Task: estimate the HSE06 hybrid DFT result for Tm incorporated on the K sublattice in K3 Nb1 Se4 (Pnma) (on the 8d position, fractional coordinates 0.06, 0.55, 0.29) (remark: further charges may be stable; 4f levels left out).
Answer: (+/2+) charge transition level above the VBM 1.20 eV and (+/2+) charge transition level below the CBM 1.46 eV

Task: estimate the HSE06 hybrid DFT result for Mg2SnO4 (C2/m, No. 12).
Answer: calculated direct gap Eg,dir 4.528 eV and harmonic mean of the directional hole effective masses 1.869 m_e

Q: What does r2SCAN+rVV10 give for OsNF3 (Cmcm)?
A: The electric field gradient (EFG) Vzz at nitrogen nuclei is -3.00 ×10²¹ V/m², the EFG asymmetry parameter η at the N site is 0.86, the N NQCC (absolute value) is 1.48 MHz and the highest-frequency N NQR line is 1.43 MHz.

Task: estimate the r2SCAN + spin-orbit coupling result for AgInSeS (I212121, No. 24) (remark: The undoped crystal's own electrons and holes change the coefficient by 10 μV/K or more up to 10¹⁸ per cm³ at 600 K and up to 10¹⁹ at 900 K, and the second set's often at heavier doping and lower temperature too. Those values, of which some even have their sign reversed, hang on the gap, and on giving electrons and holes the same relaxation time. r2SCAN usually makes a gap too narrow. HSE06 gives these bands a gap of 1.23 eV).
Answer: intrinsic electrical conductivity divided by the relaxation time at 600 K 0.0075 ×10¹⁸ per Ω m s and intrinsic electrical conductivity divided by the relaxation time at 900 K 0.12 ×10¹⁸ per Ω m s

Task: estimate the r2SCAN+rVV10 result for vacancy-ordered double perovskite Cs2SnBr6 (Fm-3m, No. 225).
Answer: 1D u_rms(Cs) at 0 K 0.052 Å, 1D u_rms(Sn) at 0 K 0.040 Å and 1D u_rms(Br) at 0 K 0.054 Å

Q: What does HSE06 hybrid DFT give for RbHgNpTe3 (Cmcm, No. 63)?
A: The calculated direct band gap is 1.21 eV.

Q: What does r2SCAN meta-GGA give for La8AuAl2 (C2/m, No. 12)?
A: The volume-normalized absorption cross section of a small nanosphere in water (400–700 nm) is 15 μm²/μm³ and the volume-normalized absorption cross section of a small nanosphere in water (700–1350 nm) is 3.9 μm²/μm³.

Task: estimate the r2SCAN meta-GGA result for KGaH4 (Pnma, No. 62).
Answer: shear elastic modulus 7.3 GPa, Young's modulus 18.5 GPa, ν 0.27, D_calc 2.11 g/cc, bulk modulus 13.2 GPa and Ranganathan–Ostoja-Starzewski anisotropy index 0.70

Task: estimate the r2SCAN meta-GGA result for Ba4AgCuO6 (Cmcm).
Answer: calculated band gap Eg 1.4 eV

Experimentally, Si2C2H3Cl5 (P-1) has a volume of 18.94 Å³/atom (293 K, diffraction).
Q: What does r2SCAN meta-GGA give for Si2C2H3Cl5 (P-1, No. 2)?
A: The V/N is 20 Å3/atom.

Task: estimate the r2SCAN meta-GGA result for KEuSiS4 (P21/m).
Answer: ρλ along the worst axis 626 ×10⁻¹⁶ Ω m² and transport spin polarization 91 %

Q: What does r2SCAN with HSE06 band edges give for lithium replacing magnesium (LiMg) in LiNbO3-type MgSnO3 (remark: further charges may be stable)?
A: The (−/0) charge transition level above the VBM is 1.42 eV and the (−/0) charge transition level below the CBM is 2.72 eV.

Q: What does r2SCAN meta-GGA give for Ti2CuZn (P4/mmm, No. 123)?
A: The electric field gradient (EFG) Vzz at titanium nuclei is 1.98 ×10²¹ V/m², the EFG asymmetry parameter η at the Ti site is 0.17, the Ti NQCC (absolute value) is 11.8 MHz, the highest-frequency Ti NQR line is 2.53 MHz, the electric field gradient (EFG) Vzz at copper nuclei is -2.61 ×10²¹ V/m² and the EFG asymmetry parameter η at the Cu site is 0.00.

Task: estimate the PET-OMat-S (machine-learned potential) result for Pb3Ge5 (Amm2, No. 38) (+0.75% biaxial strain in the (010) plane) (remark: doubtful: it relaxed to a cell whose proportions differ from the given one's by over 8%).
Answer: lowest ω_opt(Γ) (< 0 if imaginary) 17.75 cm^-1

Q: What does r2SCAN meta-GGA give for Cu3Au-type PdAu3?
A: The spectral reflectance R(λ) at 450 nm is 54 %, the spectral reflectance R(λ) at 550 nm is 51 %, the spectral reflectance R(λ) at 633 nm is 59 % and the spectral reflectance R(λ) at 650 nm is 60 %.

Task: estimate the optB88-vdW result for NaGeSb (P63mc, No. 186) (+2% biaxial strain in the (0001) plane, other dimensions held).
Answer: E_strain 5.030 meV per atom and avg. in-plane stress (+ = tension) 1.481 GPa

Task: estimate the r2SCAN+rVV10 result for rhombohedral CsGeCl3 (R3m).
Answer: calculated direct band gap 1.99 eV

Q: What does r2SCAN+rVV10 give for CsNp2Cl6 (C2/m, No. 12)?
A: The total magnetic moment per atom is 1.0 μ_B/atom.

Task: estimate the r2SCAN+D3(BJ) result for Bi4Sb2S3 (P-3m1, No. 164) (+1.5% biaxial strain in the (0001) plane).
Answer: calculated band gap Eg 0.6 eV

Q: What does HSE06 on a learned potential's paths give for diffusion of interstitial lead in Pb2Ti3O8 (C2/m, No. 12) (ion charge: 2, path: the easiest)?
A: The migration energy is 0.35 eV.

Task: estimate the HSE06 hybrid DFT result for LuSbO4 (I41/a, No. 88) (remark: doubtful).
Answer: harmonic mean of the directional hole effective masses 1.265 m_e

Q: What does r2SCAN meta-GGA give for CdAsP (I212121, No. 24) (remark: signs depend on the cell's orientation)?
A: The e14 component of the piezoelectric stress tensor is 0.09 C m⁻², the e25 component of the piezoelectric stress tensor is -0.13 C m⁻² and the e36 component of the piezoelectric stress tensor is 0.45 C m⁻².

Q: What does r2SCAN meta-GGA give for the (010) surface of Ca2FeReO6 (P21/c) (11.1 Å film) (remark: doubtful: it includes the strain energy of another functional's geometry)?
A: The E_surf is 1.5 J/m2.

Q: What does r2SCAN with HSE06's shift give for a-In–Ge–Te–Se (11 at.% In, 17 at.% Ge, 46 at.% Te and 26 at.% Se) (remark: a learned potential made the glass; this method failed a lab check: Tauc gap, between like materials)?
A: The calculated Tauc gap is 0.787 eV.

Q: What does rev-vdW-DF2 give for W3Ru5 (P-6m2, No. 187) (remark: doubtful: it includes the strain energy of another functional's geometry)?
A: The E_f is 0.1 eV/atom.

Q: What does r2SCAN + spin-orbit coupling give for holes in AgAlSeS (Cc)?
A: The max. power factor/τ (T = 300 K) is 24 ×10¹⁰ W/(m K² s), the max. power factor/τ (T = 600 K) is 33 ×10¹⁰ W/(m K² s) and the max. power factor/τ (T = 900 K) is 35 ×10¹⁰ W/(m K² s).

Q: What does r2SCAN meta-GGA give for Zr6ZnN (P-1, No. 2)?
A: The elastic stiffness constant C45 is -1.4 GPa, the elastic stiffness constant C46 is 4.4 GPa and the elastic stiffness constant C56 is -12.8 GPa.

Task: estimate the r2SCAN and r2SCAN+rVV10 result for HgCd4Se5 (R3m).
Answer: ε∞ 7.75, ionic part of the relative permittivity 4.63, index of refraction (n) 2.78, optical birefringence 0.087, reflectivity below the band gap 0.222 and electronic dipole polarizability 47.1 Å³ per formula unit

Q: What does r2SCAN meta-GGA give for AgMnZrS4 (Imma)?
A: The elastic stiffness constant C11 is 98.8 GPa, the elastic stiffness constant C12 is 44.3 GPa, the elastic stiffness constant C13 is 57.1 GPa, the elastic stiffness constant C22 is 134 GPa, the elastic stiffness constant C23 is 57.8 GPa and the elastic stiffness constant C33 is 81.4 GPa.

Task: estimate the DFT (PBEsol) result for YTlSe2 (R-3m, No. 166) (on the lattice of ScTlSe2).
Answer: modulus of rigidity (Hill average) 33.96 GPa, polycrystalline Young's modulus (Hill) 87.29 GPa, C11 107.6 GPa, C12 35.77 GPa and C13 51.89 GPa

Task: estimate the PET-OMAD-S (machine-learned potential) result for CdZrN2 (I41/amd) (+1.5% uniaxial strain along [001]).
Answer: E_strain 1.023 meV per atom and axial stress under uniaxial loading (tensile positive) 1.783 GPa

Q: What does r2SCAN meta-GGA give for Mg2CoIn3 (P63/mmc, No. 194)?
A: The max. atomic-sphere spin moment ms is 1.28 Bohr magnetons and the E(best non-AM order) − E(best AM order) is -8.2 meV per magnetic atom.